Crystal	Space group	Case	Method	Remark	Result	measured
InMnGaCl6	P312, trigonal	ferromagnetic order	r2SCANh	-	largest local magnetic moment (spin contribution) 4.535 Bohr magnetons	-
NdTe2	P4/nmm, tetragonal	-	PBEsol+SOC	-	largest local magnetic moment (spin contribution) 3.022 Bohr magnetons; highest atom-resolved orbital moment mL in absolute value 2.008 Bohr magnetons	-
KErO2	R-3m, rhombohedral	-	r2SCAN meta-GGA	-	largest local magnetic moment (spin contribution) 2.922 Bohr magnetons	-
Co2P2O7	C2/m	(110) surface, 15.0 Å film	DFT (PBEsol)	doubtful: the cell isn't fully relaxed	largest local magnetic moment (spin contribution) 2.586 Bohr magnetons	-
2H-YCuO2	P6_3/mmc, hexagonal	Ir dopant on a Cu site (IrCu), 12.5% Ir doping	HISS	doubtful: differences from other cells or methods may come from unequal k-meshes, smearings or other settings	largest local magnetic moment (spin contribution) 1.215 Bohr magnetons	-
CsRb2IrO4	I-4m2, tetragonal	-	DFT (PBEsol)	-	largest local magnetic moment (spin contribution) 0.938 Bohr magnetons	-
Ti5Cu7	P-3m1, trigonal	-	DFT (PBEsol)	doubtful	largest local magnetic moment (spin contribution) 0.527 Bohr magnetons	-
hexagonal Gd2O3	P-3m1	+1.5% biaxial strain in the (10-10) plane, other dimensions held	SOGGA11	-	largest local magnetic moment (spin contribution) 6.780 Bohr magnetons; ΔE vs. the undeformed cell 3.886 meV/atom; half-trace of the in-plane stress tensor (compression negative) 3.522 GPa	-
VInF3	Pm-3m, cubic	-	SOGGA	-	largest local magnetic moment (spin contribution) 2.593 Bohr magnetons	-
TiNiGe	P-6m2, hexagonal	cell parameters taken from TiIrGe	r2SCAN meta-GGA	doubtful	largest local magnetic moment (spin contribution) 0.132 Bohr magnetons	-
2H-VTe2	P63/mmc	-	r2SCAN meta-GGA	-	largest local magnetic moment (spin contribution) 1.233 Bohr magnetons	-
Ba2LaFeO6	Fm-3m, cubic	-	DFT (PBEsol)	-	largest local magnetic moment (spin contribution) 2.372 Bohr magnetons	-
Gd3AlO	C222, orthorhombic	-	HISS	-	largest local magnetic moment (spin contribution) 7.094 Bohr magnetons	-
CsTmO2	R-3m, rhombohedral	-	LDA+U+SOC	-	largest local magnetic moment (spin contribution) 1.758 Bohr magnetons; highest atom-resolved orbital moment mL in absolute value 3.392 Bohr magnetons	-
CoIrF6	R-3, rhombohedral	-	HSE06 hybrid DFT	-	largest local magnetic moment (spin contribution) 2.725 Bohr magnetons	-
GdScO2	R-3m, rhombohedral	-	optB86b-vdW+U	-	largest local magnetic moment (spin contribution) 6.846 Bohr magnetons	-
Rb4IrO4	C2/m, monoclinic	-	vdW-DF-cx	-	largest local magnetic moment (spin contribution) 1.541 Bohr magnetons	-
LiFe2IO6	R3, rhombohedral	-	DFT-LDA	-	largest local magnetic moment (spin contribution) 3.461 Bohr magnetons	-
Cu2RuBr6	R-3	-	DFT-LDA	-	largest local magnetic moment (spin contribution) 0.193 Bohr magnetons	-
MgV2ZrO6	R3	spins alternating (10-10) planes	HSE06 hybrid DFT	-	largest local magnetic moment (spin contribution) 1.830 Bohr magnetons	-
NiSnO3	R-3, rhombohedral	-	optPBE-vdW	-	largest local magnetic moment (spin contribution) 1.572 Bohr magnetons	-
Ni2As2O7	C2/m, monoclinic	at 15 gigapascals	mBJ	-	largest local magnetic moment (spin contribution) 1.821 Bohr magnetons	-
FeAg2ZnO4	P2/m, monoclinic	UUD spin structure	BEEF-vdW	-	largest local magnetic moment (spin contribution) 1.832 Bohr magnetons; energy referenced to the calculation started from parallel spins -12.38 meV per Fe atom	-
FeTaNbO6	Cm, monoclinic	-	DFT-LDA	-	largest local magnetic moment (spin contribution) 3.582 Bohr magnetons	-
CuV2O6	P-1	-	PBEsol+SOC	-	largest local magnetic moment (spin contribution) 0.563 Bohr magnetons; highest atom-resolved orbital moment mL in absolute value 0.046 Bohr magnetons	ordered moment = 0.7 μB (triclinic, for Cu, 0 K, powder neutron diffraction with NMR extrapolation)
PbRuTeO6	P312	at 10 GPa	r2SCAN+SOC	-	largest local magnetic moment (spin contribution) 1.448 Bohr magnetons; highest atom-resolved orbital moment mL in absolute value 0.028 Bohr magnetons	-
Ce2CuAuO2S2	P2_1/m, monoclinic	-	DFT (PBEsol)	-	largest local magnetic moment (spin contribution) 0.520 Bohr magnetons	-
CoSi2N2S2	C2/m, monoclinic	at 2 gigapascals	HSE06 hybrid DFT	-	largest local magnetic moment (spin contribution) 1.036 Bohr magnetons	-
LaMoO4	I4_1/amd, tetragonal	cell parameters taken from GdMoO4	HISS	-	largest local magnetic moment (spin contribution) 0.443 Bohr magnetons	-